Simulation summary

r²SCAN+U gives SrNi2TeO6 (R3) (at 300 K) a phonon frequency below which 50% of the heat is carried of 57 1/cm and a phonon frequency below which 90% of the heat is carried of 131 1/cm.
optB88-vdW predicts that orthorhombic Ca2PtAu intermetallic (Amm2, orthorhombic) has a density of electronic states g(E) within roughly 0.2 eV on either side of the Fermi level of 0.357 states/eV per atom and an average vF of 6.689 10⁵ m/s.
r2SCAN predicts that tetragonal CuP2Si (I-42d, tetragonal) has a VLT (10 nm film) of 81 %, a spectral width of the indefinite-permittivity range of 0.00 eV and an average interband contribution to Im(ε) in the 800–2500 nm range of 12.
r²SCAN+rVV10 predicts that the TiN(100) [Fm-3m]/Li3P(0001) [P6_3/mmc] interface (remark: this method failed a lab check: work of separation) has an ideal work of separation of 0.873 J/m2.
r2SCAN predicts that tetragonal Fe7Al intermetallic (I4/mmm, tetragonal) has an Al magnetic moment of -0.15 μ_B.
r2SCAN predicts that monoclinic Li5TaO5 (lithium tantalum oxide) (C2/m, monoclinic) has a K0 of 110 GPa.
r²SCAN+SOC gives cubic barium stannate (Pm-3m, cubic) a S (undoped, τ ∝ 1/DOS, 900 K) of -809 uV/K.
PBEsol gives orthorhombic CsYHgSe3 (cesium yttrium mercury selenide) (Cmcm, orthorhombic) (-0.75% uniaxial strain along [010]) a mean atomic volume of 30.4 Å³/atom. As measured, unstrained CsYHgSe3 (Cmcm) has a volume of 30.65 Å³/atom (153 K, diffraction).
r²SCAN+rVV10 predicts that Sr3Pd2Sb3 (Cmcm) has an unscreened intraband plasma energy of 2.59 eV, a lowest principal unscreened plasma frequency of 2.16 eV, a lowest plasmon frequency of 12.72 eV, a solar absorptance αs (opaque) of 60 %, a VLT (10 nm film) of 39 % and a spectral width of the indefinite-permittivity range of 0.00 eV.
r2SCAN gives orthorhombic Hf3Nb2B6 (hafnium niobium boride) (Cmmm, orthorhombic) a Hf 5d partial density of states at the Fermi level per eV per Hf atom of 0.40, a Nb 4d partial density of states at the Fermi level per eV per Nb atom of 0.50 and a B 2p partial density of states at the Fermi level per eV per B atom of 0.067.
r²SCAN+rVV10 gives monoclinic C4H10N4O6 (P2_1/c, monoclinic) a me* at 2° from a of 3.9 m_0 and an electron effective mass at 2° from c* of 32 m_0.
optB88-vdW gives Pb2SiGe3 (P3m1) a density of electronic states g(E) within roughly 0.2 eV on either side of the Fermi level of 0.160 states/eV per atom.
r²SCAN+rVV10 with HSE06 band edges predicts that Br on Se's site in Sn2P2Se6 (P21/c) (site 4e at 0.1 0.19 0.94) has a ZPL energy for electron capture by the 0 charge state of 1.06 eV, a dFC (electron capture, initial charge state 0) of 0.94 eV, a mean phonon energy Eph for capture of an electron by the 0 charge state of 15 meV, a lower bound on the HR factor for electron capture at charge 0 of 64.7 and a classical ΔEb for nonradiative electron capture at charge 0 of 0.00 eV.
r²SCAN+SOC predicts that rhombohedral TiCu9In2 intermetallic (R-3m, rhombohedral) has an orbital magnetic moment of titanium with spins along the a axis of -0.018 μ_B.
r2SCAN gives trigonal Br6MgRbSb (P312, trigonal) an a of 7.110 Å, a c-axis lattice parameter of 7.643 Å, a ρ_calc of 3.528 g cm⁻³ and an average distance from each atom to its closest neighbor of 2.788 Å.
r2SCAN gives Ca2MnNi3Ge4 (P-4m2) a G of 45.9 GPa, a tensile modulus of 119 GPa, a Poisson's ratio of 0.29, a ρ_calc of 6.00 g cm⁻³, a bulk modulus B of 95.4 GPa and an AU of 0.28.